Computed values

Calculations on CGe9 (R3m) with hybrid DFT (HSE06) yield a V/N of 21 Å3/atom.
Calculations on NiO9P2VZn (Pnma) with r2SCAN+U yield a V/N of 11 Å3/atom.
Calculations on SnPb5Se6 (P-31m) with HISS yield a V/N of 29 Å3/atom.
With DFT (PBEsol), we obtain for B2Fe2Hf (I4/mmm) ((001)-plane biaxial strain: -0.75%) a V/N of 10 Å3/atom.
Calculations on Br5ClCs2Tc (I4mm) with r2SCAN+rVV10 yield a V/N of 33 Å3/atom.
With hybrid DFT (HSE06), we obtain for BaCa3Se4 (P4/mmm) a V/N of 29 Å3/atom.
With DFT (PBEsol), we obtain for Be3Se4Zn (P-43m) a V/N of 18 Å3/atom.
Calculations on Al3U (Pm-3m) with TM (remark: not the ground state) yield a V/N of 19 Å3/atom. When it is measured, the volume is 19.23 Å³/atom (diffraction).
Calculations on Dy3Ag3Si2Ge (P-62m) with PET-OMat-S (machine-learned potential) yield a V/N of 20 Å3/atom.
With r2SCAN+U, we obtain for grattarolaite (Fe3O7P) (R3m) a V/N of 12 Å3/atom. Experiment gives it a volume of 11.54 Å³/atom (diffraction).
Calculations on Al4Si9Sr7 (Fmm2) with DFT (r2SCAN) yield a V/N of 25 Å3/atom.
With r2SCAN+rVV10, we obtain for MnC6N2H4Br2 (P21) a V/N of 15 Å3/atom. Experimentally, it has a volume of 15.32 Å³/atom (298 K, diffraction).
Calculations on GeNi2Zr (P63/mmc) ((0001)-plane biaxial strain: +2.4%) with SevenNet-0 (machine-learned potential) yield a V/N of 15 Å3/atom.
With DFT (r2SCAN), we obtain for NiRh2ZnC (P4/mmm) a V/N of 12 Å3/atom.
With DFT (r2SCAN), we obtain for La8Mg2In (C2/m) a V/N of 34 Å3/atom.
Calculations on BaC2O5 (Pc) with hybrid DFT (HSE06) yield a V/N of 15 Å3/atom.
With DFT-LDA, we obtain for S2Ta (R-3m) a V/N of 19 Å3/atom. As measured, S2Ta (Fmm2) has a volume of 35.06 Å³/atom (diffraction).
Calculations on IrRuSe6Sr (P312) with DFT-LDA yield a V/N of 22 Å3/atom.
Calculations on Fe3MnV4 (P4/mmm) with DFT (r2SCAN) yield a V/N of 13 Å3/atom.
With DFT (r2SCAN), we obtain for AlCo2La2 (C2/c) a V/N of 21 Å3/atom.
With rVV10, we obtain for CSe2 (Pnma) a V/N of 28 Å3/atom.
Calculations on AgBr4Fr2I2Lu (I4/mmm) with DFT (PBEsol) yield a V/N of 36 Å3/atom.
Calculations on Bi2IO4Yb (P4/mmm) with DFT (r2SCAN) yield a V/N of 18 Å3/atom. In the lab, Bi2IO4Yb (P4/mmm) shows a volume of 17.92 Å³/atom (diffraction).
With DFT (r2SCAN), we obtain for Mo3N (P6322) a V/N of 13 Å3/atom.
Calculations on a random alloy of W0.25Nb0.75 (Im-3m) with DFT (r2SCAN) yield a V/N of 17 Å3/atom.
Calculations on LiSeAsS (Pm) with PET-MAD-S 1.6 (machine-learned potential) yield a V/N of 21 Å3/atom.
With r2SCAN+rVV10, we obtain for Ba6ZnN2 (C2/m) a V/N of 42 Å3/atom.
Calculations on Al2As3In (Imm2) with hybrid DFT (HSE06) yield a V/N of 25 Å3/atom.
Calculations on Ca2GaO6Ta (P21/c) with DFT (r2SCAN) yield a V/N of 11 Å3/atom.
With DFT (r2SCAN), we obtain for As4Ni3PdTi3 (Pm) a V/N of 15 Å3/atom.
With PET-MAD-S 1.6 (machine-learned potential), we obtain for CMgN2 (R-3m) (under uniaxial strain of -2.4% in the [11-20] direction) a V/N of 11 Å3/atom.
Calculations on CaY2HfTe6 (C2/m) with r2SCAN+rVV10 yield a V/N of 33 Å3/atom.